First-principles data

We ran PBE+D3(BJ) on a sheet of GaTaTe4 (space group P2/m) (3 layers) and found that its energy of cleavage is 0.54 J/m^2. We ran revPBE on fluorite-type SiO$_2$ and found that its enthalpy of formation is -1.34 eV per atom. Experiment gives SiO2 (trigonal, P3121) a formation enthalpy of -910.86 kJ/mol, or -3.1468 eV/atom (298 K). When LiSmSe2 (space group P3m1, no. 156) (temperature: 300, carriers: holes, doping: 19) is calculated with phonons at Γ and the response to a field (PBEsol), the static relative permittivity supplied to AMSET is 14.0 and the effective phonon energy for polar optical scattering is 29 meV. When CdPbSe$_2$ (space group P$\bar{4}$m2, #115) is calculated with GLLB-SC, the hole effective mass (harmonic mean over directions) is 0.733 m0. When Zn$_3$Ge$_2$Te$_5$ (space group R3m, #160) is calculated with HSE, the calculated band-gap energy is 1.57 eV. When CaC2-type BaO$_2$ (ε$_{biax}$ = +2.4% in the (001) plane) is calculated with GW (G₀W₀@PBE), the calculated min. direct gap is 3.771 eV. We ran GGA-PBEsol on delafossite CuGaO$_2$ (space group R$\bar{3}$m, #166) (ε$_{biax}$ = -1% in the (0001) plane) and found that its strain energy per atom is 2.116 meV per atom and its mean in-plane stress (negative in compression) is -2.995 GPa. When stannite Cu$_2$HgGeTe$_4$ is calculated with HSE, the calculated band-gap energy is 0.42 eV. When D011 NiAl$_3$ is calculated with GGA-PBE, the calculated band-gap energy is 0.00 eV. As measured, NiAl3 (Pnma) has a band gap of 0 eV (metallic, no gap). When HfO2 (space group P42/nmc) (at 20 GPa) is calculated with GGA-PBEsol, the static ε$_r$ is 24.2. Experiment gives HfO2 (phase not stated) at ambient pressure a static permittivity of 25 (bulk value). When K$_2$TiCl$_6$ (space group P$\bar{3}$1m, #162) is calculated with r2SCAN+rVV10, the V/N is 30.8 Å³/atom. Experiment gives K2TiCl6 (Fm-3m) a volume of 26.08 Å³/atom (diffraction). When Nd$_2$Ti$_3$O$_9$ (space group C2/m, #12) is calculated with r²SCAN, the V/N is 12.3 Å³/atom. We ran r²SCAN on ZrNi3B2 (space group P6/mmm) and found that its largest atomic magnetic moment is 0.33 Bohr magnetons, its μ$_{0M}$ is 0.28 T, its abs(P(E$_F$)) is 34 % and its magnetic energy difference ΔE = E$_{other}$ − E$_{FM}$ (lowest-energy other order) is 7.5 meV per magnetic atom. When CsTl$_3$F$_4$ (space group R3m, #160) is calculated with r²SCAN, the calculated density is 6.95 g/cc, the decomposition energy ΔE$_d$ (compound minus competing phases) is 20 meV per atom and the atomisation energy per atom is 3.41 eV per atom. We ran DD-r2SCANH with spin-orbit coupling on CsCu$_3$Se$_2$ (space group C2/m, #12) and found that its bandgap difference (lowest direct − fundamental, DD-r2SCANH) is 0.00 eV. When KMgBr3 (space group Pm-3m) is calculated with r2SCAN+rVV10, the calculated density is 3.45 g/cc, the decomposition energy ΔE$_d$ (compound minus competing phases) is 60 meV per atom and the atomisation energy per atom is 3.22 eV per atom. We ran r²SCAN on Nb$_2$C (space group P$\bar{3}$m1, #164) and found that its V/N is 14.1 Å³/atom. We ran r2SCAN+rVV10 on Cs$_2$LiRhF$_6$ (space group Fm$\bar{3}$m, #225) and found that its calculated density is 5.33 g/cc, its decomposition energy ΔE$_d$ (compound minus competing phases) is 29 meV per atom and its atomisation energy per atom is 4.10 eV per atom. When RuAlN$_2$ (space group P$\bar{4}$m2, #115) is calculated with GGA-PBEsol, the calculated density is 6.006 g/cc, the average nearest-neighbor distance is 1.891 Å, the cell parameter a is 2.930 Å, the unit-cell parameter c is 5.027 Å and the ⟨d⟩ from the Ru site to its 4 NNs is 2.016 Å. We ran r2SCAN+rVV10 on Li$_2$SnTe$_2$ (space group P$\bar{3}$m1, #164) and found that its calculated band-gap energy is 0.96 eV. We ran r²SCAN on NaSbO3 (space group Cmcm) and found that its total magnetic moment per atom is 0.00 μ_B/atom. We ran r²SCAN on Fr$_5$Zr$_2$Br$_2$F$_{11}$ (space group I4/mmm, #139) and found that its calculated density is 4.93 g/cc and its decomposition energy ΔE$_d$ (compound minus competing phases) is 37 meV per atom. We ran PET-MAD-S 1.6 (machine-learned potential) on Nb2WCN2 (space group P3m1, no. 156) and found that its elastic constant C$_{44}$ is 203.3 GPa, its VRH Poisson's ratio is 0.210, its isotropic aggregate V$_P$ is 7.219 km/s, its polycrystalline transverse sound velocity is 4.372 km/s and its Debye temperature (elastic) is 650.4 K. When Na$_3$Mn$_4$AgBi$_4$ (space group I4mm, #107) is calculated with r2SCAN+rVV10, the calculated density is 6.80 g/cc, the decomposition energy ΔE$_d$ (compound minus competing phases) is 51 meV per atom, the atomisation energy per atom is 2.76 eV per atom and the DOS(E$_F$) is 0.11 per eV per atom. When MnClF (space group Pmn2$_1$, #31) is calculated with r2SCAN+U+rVV10, the total magnetic moment per atom is 0.00 μ_B/atom. We ran r²SCAN on SrEu(CO3)2 (space group P3m1) (remark: the magnetic order is undecided) and found that its largest atomic magnetic moment is 6.79 Bohr magnetons, its μ$_{0M}$ is 0.63 T and its magnetic energy difference ΔE = E$_{other}$ − E$_{FM}$ (lowest-energy other order) is 0.0 meV per magnetic atom. When NaFe(TeO3)2 (space group P21/c) is calculated with r²SCAN, the maximum altermagnetic splitting ΔE$_{max}$ is 0.24 eV, the average altermagnetic spin splitting is 0.039 eV and the altermagnetic (AM) stabilisation energy ΔE = min(E$_{non}$-AM) − min(E$_{AM}$) is 1.9 meV per magnetic atom. We ran r2SCAN+rVV10 on CsLi$_2$BAs$_2$ (space group I4/mmm, #139) and found that its phonon frequency with the largest IR intensity is 998 cm-1, its band strength A of the most intense infrared absorption is 2564 km/mol per formula unit, its total integrated infrared absorption intensity per unit volume is 28.90 km/mol per Å³, its IR intensity ratio I$_{max}$/ΣI is 62 % and its maximum zone-center phonon frequency without the nonanalytic correction is 998 cm-1. We ran GGA-PBEsol on Y$_2$C (space group R$\bar{3}$m, #166) (pressurized to 1.5 GPa) and found that its basal-plane ρλ is 13.59 10⁻¹⁶ Ω m² and its ρ$_{0λ}$ along c is 28.85 10⁻¹⁶ Ω m². When Sr$_2$Fe$_2$O$_5$ (space group I4/mmm, #139) is calculated with r2SCAN+U, the calculated band-gap energy is 1.07 eV. In the lab, Sr2Fe2O5 (Ima2) shows a band gap of 2.0 eV (film, optical transmission edge). When Nb2Ta3Ru3 (space group R-3m) (at 6 GPa) is calculated with PW91, the calculated band-gap energy is 0.00 eV. When rutile-type RuO$_2$ (uniaxial [110] strain of +1%) is calculated with GGA-PBEsol, the density of states within about 0.2 eV of the Fermi energy is 0.582 states/eV per atom, the intraband plasma frequency ω$_p$ (isotropic average) is 3.693 eV, the ρ$_{0λ}$ averaged over transport directions is 11.25 10⁻¹⁶ Ω m², the strain energy per atom is 1.454 meV per atom and the axial stress under uniaxial loading (tensile positive) is 4.367 GPa. Experimentally, unstrained RuO2 (P42/mnm) has a plasma energy of 5.22 eV (Drude term of Drude-Lorentz fit, bulk).